Calculated properties

rSCAN gives ZnSe in Fm-3m a volume of 19 Å³ per atom. In the lab, ZnSe (F-43m) shows a volume of 22.55 Å³/atom (diffraction).
r2SCAN+rVV10 gives TaTi₂LiS₆ in No. 164 a width of the clear window above the lowest plasmon of 0.00 eV, a width of the hyperbolic range of photon energy of 0.36 eV, a chroma C* of 12, a lightness L* of 65, a redness a* of 1 and a yellowness b* of 12.
rSCAN predicts that Bi substituting for Ge (Bi_Ge) in GeSi₇ in No. 146 (substitution level 1/4) (remark: doubtful: it includes the strain energy of another functional's geometry) has a substitution energy of 1.3 eV.
DD-r2SCANH with spin-orbit coupling gives BaLi₂GeO₄ in No. 185 a calculated band gap of 7.4 eV.
PBEsol gives TiWC₂ in No. 25 an energy of formation of -0.2 eV per atom.
HSE06 predicts that AlYBa₂Se₅ in No. 11 has a calculated least direct gap of 2.15 eV.
r2SCAN gives Li5Ta5W3O24 in R3 a least principal strain coefficient in a field along the polar axis of -0.7 pC/N, a largest coupling of a shear thickness vibration of 41.3 %, a largest transverse coefficient e31,f of a clamped film of 3.80 C/m² and a largest harvesting figure e31,f²/ε of 37.1 GPa.
rev-vdW-DF2 gives cobalt pernitride in No. 164 (constrained to the CoO₂ lattice) a lowest optical phonon at the zone centre (negative if imaginary) of -305.6 cm⁻¹.
PBEsol gives Cs₃BrI₂ in No. 12 (under 6 GPa) a mean electron mass of 0.42 electron masses.
r2SCAN predicts that ZnMoTi₂ in No. 225 has a density of 6.89 g/cm³, an energy above competing phases of 37 meV/atom, a cohesive energy of 4.29 eV/atom and a states at Fermi level of 1.01 per eV per atom.
r2SCAN predicts that Al₃Cu in No. 139 has a resistivity times mean free path, ρλ (in the basal plane) of 5.932 10⁻¹⁶ Ω m² and a resistivity times mean free path, ρλ (along c) of 6.606 10⁻¹⁶ Ω m².
HSE06 gives SnGe₃S₄ in No. 8 (remark: doubtful: the step to a band edge, which was taken from another method's bands, may not hold here) a calculated band gap of 0.0 eV. When Ge0.75Sn0.25S (Pnma) is measured, the band gap is 1.4 eV (nanostructure, diffuse reflectance).
PBEsol with the coupling to phonons predicts that TcReNb₂ in No. 225 has a Sommerfeld coefficient γ of 3.08 mJ/(mol K²).
PET-OMAD-S (machine-learned potential) gives palladium a volume of 15 Å³ per atom. Measurements on Pd (Fm-3m) find a volume of 14.71 Å³/atom (diffraction).
r2SCAN predicts that ZnMg2N2 in P-3m1 has a mean electron mass of 0.15 electron masses.
PBE gives NaNO2 in Imm2 a volume of 14 Å³ per atom. Measurements on it find a volume of 13.83 Å³/atom (diffraction).
r2SCAN+rVV10 predicts that CoLaC in No. 63 has a largest atomic moment of 0.94 μB, a magnetisation of 0.23 T, a size of the spin polarisation at Fermi level of 49 % and a lead of parallel spins over the best other order of 14 meV per magnetic atom.
MS2 predicts that fcc scandium dihydride has a volume of 9 Å³ per atom. Measurements on it find a volume of 9.12 Å³/atom (diffraction).
WC gives Al₂TaTi in No. 47 a density of states within about 0.2 eV of the Fermi level of 0.630 states/eV per atom and a mean Fermi velocity of 4.219 10⁵ m/s.
MEAM (force field) gives iridium (under 8 GPa) a volume of 14 Å³ per atom. In the lab, Ir (Fm-3m) at ambient pressure shows a volume of 14.15 Å³/atom (diffraction).
r2SCAN+U predicts that Ac2MnPtO6 in P21/c has an energy of formation of -2.6 eV per atom.
HSE06 gives Sm₃SbO₇ in No. 38 (remark: 4f levels left out) a calculated least direct gap of 4.99 eV.
HSE06 predicts that MoLu₂O₆ in No. 121 has a calculated band gap of 4.9 eV.
GFN1-xTB (tight binding) gives GaInPAs in No. 160 a lowest optical phonon at the zone centre (negative if imaginary) of 35.65 cm⁻¹.